Computed values

With a hybrid's calculation of manganese's light (HSE06 ΔSCF on r²SCAN+U's structure, scaled to measurement), we obtain for C2O4Zn (P2_1/c) a Mn²⁺ photoluminescence (PL) energy of 1.462 eV.
With a hybrid's calculation of manganese's light (HSE06 ΔSCF on r²SCAN+U's structure, scaled to measurement), we obtain for F7HfKMg (Cmcm) a Mn²⁺ photoluminescence (PL) energy of 2.25 eV.